crystal	symmetry	system	observed	functional	remark	result
MgZnO2	P3m1, #156	Cl-for-O substitution (next to 3 Mg and 1 Zn), 1 out of 18	MgZnO2 (alloy, P63mc): band gap = 4.5 eV (film)	LDA	-	theoretical largest gap near EF 1.504 eV; theoretical HOMO-LUMO gap 0.000 eV
InGa5Sc2N8	P-42m, #111	neutral antisite Sc on the Ga sublattice (site 2 of 2), simulation box of 32 atoms	-	HSE	-	theoretical largest gap near EF 3.286 eV; theoretical HOMO-LUMO gap 3.286 eV
ScCu2InO4	P-3m1	-	-	r²SCAN	-	theoretical largest gap near EF 0.962 eV; theoretical HOMO-LUMO gap 0.962 eV
Mo2S3Se	P-3m1	-	Mo2S3Se (alloy, P63/mmc): optical gap = 1.79 eV (1 layer, photoluminescence)	HSE06@PBE	-	theoretical largest gap near EF 0.939 eV; theoretical HOMO-LUMO gap 0.939 eV
germanium(IV) nitride	I-43d, #220	neutral Ge vacancy, simulation box of 28 atoms	-	PBE0	doubtful	theoretical largest gap near EF 2.340 eV